Calculated properties

| formula | symmetry | case | method | Sommerfeld coefficient γ [mJ/(mol K²)] | measured |
|---|---|---|---|---|---|
| Ni-Au-Zn compound NiAu2Zn2 | C2/m | (001) slab, 15.9 Å thick film | PBEsol+DMFT | 6.515 | - |
| Mg-Ta-Co-Ga compound MgTaCo4Ga2 | P4/mmm | +2.25% axial strain in the [110] direction | PBEsol+DMFT | 25.288 | - |
| tetragonal chromium monoboride (CrB) | - | pressurized to 5 GPa | PBEsol+DMFT | 2.892 | - |
| Mg-Co-Sn compound Mg2CoSn | P63/mmc | +1% axial strain in the [11-20] direction | PBEsol+DMFT | 7.852 | - |
| Hf3Zr2VN6 (hafnium zirconium vanadium nitride) | P3m1 | +2% (0001) biaxial strain | PBEsol+DMFT | 39.59 | - |
| WVO4 | I41md | -1.5% uniaxial strain along [100] | PBEsol+DMFT | 9.396 | - |
| Zn2Co2N (zinc cobalt nitride) | P4/mmm | - | PBEsol+DMFT | 14.330 | - |
| Ti-Co compound Ti2Co | I4/mcm | - | PBEsol+DMFT | 10.983 | Ti2Co (Fd-3m): Sommerfeld coefficient = 5.85 mJ/(mol K²) (by heat capacity, on a single crystal) |
| Ni-Al-Ga compound NiAl4Ga | P4/mmm | - | PBEsol+DMFT | 3.930 | - |
| FeIrN4 (iron iridium nitride) | P21212 | - | PBEsol+DMFT | 13.116 | - |
| CoAgPtNiAl4 | Pmmm | 1 + 1 superlattice | PBEsol+DMFT | 12.128 | - |
| Ti2FeN | P63/mmc | on the lattice of Hf2FeN | PBEsol+DMFT | 22.528 | - |
| Ti-Nb-Sn compound TiNb2Sn | P42/mmc | - | PBEsol+DMFT | 20.688 | - |
| Ni-Cu-Ag compound NiCuAg3 | Cm | pressurized to 8 GPa | PBEsol+DMFT | 7.620 | - |
| V-Mn-Os compound V2MnOs | P4/mmm | - | PBEsol+DMFT | 11.428 | - |
| VCrP (vanadium chromium phosphide) | P-62m | fixed TiCrP cell | PBEsol+DMFT | 10.275 | - |